Calculated properties

orthorhombic vanadium(III) oxychloride (VOCl) in Pmmn, no. 59 | PBE+D3 | volume: 15.4 Å³ per atom; vs experiment: volume = 16.44 Å³/atom (diffraction)
orthorhombic BaSnS3 in Pnma, no. 62 | r²SCAN+rVV10 | electron mass (along b): 0.35 m_e | electron mass (along a): 1.8 m_e | electron mass (along c): 1.9 m_e
tetragonal Co5Ni in P4/mmm, no. 123 | PBEsol | lowest optical phonon at the zone centre (negative if imaginary): 120.7 cm⁻¹
tetragonal ScAuAg in I4mm, no. 107, under uniaxial strain of +2% in the [110] direction, other dimensions fixed | PBEsol (remark: without LO-TO splitting) | highest zone-center phonon: 218 cm⁻¹